Computed values

| compound | symmetry | system | measured | method | remark | result |
|---|---|---|---|---|---|---|
| ordered Ge₀.₅Si₀.₅O₂ | I-4 | - | - | PBE0@PBE | - | calculated lowest direct bandgap 7.636 eV |
| LiZnPO4 | R3 | - | - | r2SCAN+rVV10 | - | calculated bandgap energy 4.9 eV |
| ordered Ge₀.₂₅Si₀.₇₅O₂ | Pmmm | uniaxially strained by -1.5% along [001] | - | DFT (PBEsol) | - | harmonic mean of the directional hole effective masses 1.221 m₀; E(ε) − E(0) 3.432 meV atom⁻¹; uniaxial stress (+ tensile, − compressive) -8.470 GPa |
| YGa2 | P6/mmm | - | volume = 21.10 Å³/atom (diffraction) | DFT (PBE) | - | volume 21 Å^3/atom |
| Ba₂(OH)₃I | P-62m | - | - | r2SCAN+rVV10 | without LO-TO splitting | highest optical phonon frequency at Γ 3649 cm^-1 |
| Rb₂PdSe₂ | Immm | - | - | hybrid DFT (HSE06) | - | calculated Eg (direct) 2.48 eV |
| NbTaRuC | P-6m2 | - | - | DFT (PBEsol) | - | min. optical phonon freq. at Γ (imag. as negative) 44.96 cm^-1 |
| fluoroperovskite caesium calcium fluoride | - | - | - | DFT (r2SCAN) | without LO-TO splitting | highest optical phonon frequency at Γ 369 cm^-1 |
| antifluorite disodium selenide | - | pressurized to 3 GPa | - | HSE06@PBE | - | calculated bandgap energy 3.3 eV |
| NaCaScF6 | P312 | - | - | DFT (r2SCAN) | - | volume 14 Å^3/atom |
| CdPt(CN)4 | Immm | - | - | DFT (r2SCAN) | - | ρ 3.76 g cm⁻³; E_hull (compound itself excluded from the hull) 251 meV atom⁻¹; cohesive energy per atom 5.47 eV atom⁻¹ |
| beryllium polyphosphate (BeP₂O₆) | C2/m | - | - | r2SCAN, of the electrons alone, at long wavelengths | - | optical anisotropy Δn 0.031; RI 1.424 |